crystal; symmetry; case; theory; remark; atomic volume [Å³ per atom]; observed
Zn8SeTe7; P3m1; -; Stillinger-Weber (force field); -; 27.6; -
CuAgSn; R-3m; -; r²SCAN; -; 19.3; -
FeCo2NiN; P4/mmm; -; r²SCAN; -; 10.3; -
CoNiB2; Pmc21; -; GGA-PBEsol; -; 7.7; -
Ca2Cu2Zn3; C2/m; -; r²SCAN; -; 18.9; -
MnFe2Ge3; Cmmm; -; BEEF-vdW; -; 14.8; -
Ba2Sc2GeO3; P4/nmm; -; r²SCAN; -; 20.0; -
Ru7Rh; Fmm2; -; GGA-PBEsol; -; 13.3; -
Rh3IrAl4; P4/mmm; under 10 GPa; HSE; -; 12.6; -
Li2SiS3; Cmc21; under 2 GPa; r2SCAN+D3(BJ); -; 18.3; -
LiCo2Si; Fm-3m; -; HSE; -; 9.7; -
Ta2CSe2; C2/m; -; r2SCAN+D3(BJ)-ATM; -; 17.5; -
Sc4V23CuGe24; C2; -; r²SCAN; -; 15.1; -
Zr2Nb2CN; P3m1; -; PET-OMAD-S (machine-learned potential); -; 14.9; -
W12Si23Bi4As; I4/mmm; -; r²SCAN; -; 15.6; -
Mn(NH2)2F2; C2/m; -; r2SCAN+rVV10; -; 7.9; -
Sr2MnRuO6; I4/m; -; r²SCAN; -; 11.8; -
CaTiGe2O7; C2; (001) in-plane biaxial strain of -1%; GGA-PBEsol; -; 12.2; -
PbSO; P21212; -; LDA; -; 20.0; -
Nb2Mo2CN3; P3m1; under 4.5 GPa; GGA-PBEsol; -; 10.2; -
antiperovskite Ca3SnO; Pm-3m; -; SevenNet-l3i5 (machine-learned potential); -; 22.8; volume = 22.59 Å³/atom (diffraction)
HgGe2Bi2; C2/m; -; r2SCAN+rVV10; -; 29.2; -
SrCuAgGeS3Se; P1; -; HSE; doubtful: this method may have relaxed the cell to another structure than the given one; 22.5; -
CsRb2Ir3Se6; Cm; -; r²SCAN; -; 24.7; -